First-principles data

[r²SCAN] Ga-doped (10^20.22 cm⁻³) GeSi with x_Si = 10% and a growth temperature of 900 °C: log10 p (cm^-3) = 20.22, log10 of the solubility limit in cm⁻³ = 20.92, dopant chemical potential relative to saturation = -0.540 eV
[r²SCAN] Co16C (Im-3m): V/N = 10.5 Å³/atom
[MACE-MPA-0 (machine-learned potential)] rock salt SrS, +1% uniaxial strain along [001]: V/N = 28.0 Å³/atom [experiment: unstrained SrS (Fm-3m): volume = 27.27 Å³/atom (diffraction)]
[r²SCAN] α-Pt2Si, at 6 GPa (remark: without LO-TO splitting): highest Γ-point phonon frequency = 353 1/cm
[r²SCAN+U] tetragonal SrNdCrO4 (I4mm): formation energy from the elements = -3.14 eV/atom
[WC] Ce2Li3Ag (R-3m): density of states within about 0.2 eV of the Fermi energy = 2.440 states/eV per atom, spin polarization near the Fermi level = 43.60 %, largest atomic spin magnetic moment = 0.846 Bohr magnetons
[optB86b-vdW] tetragonal Li3CuCl2 (P4/nmm): crystal density = 2.57 g/cc, decomposition energy (negative if stable) = 112 meV per atom, total density of states (TDOS) at EF = 0.11 per eV per atom
[r²SCAN+U] orthorhombic Ni2FeOF5 (Pca2_1): crystal density = 4.81 g/cc, decomposition energy (negative if stable) = 7 meV per atom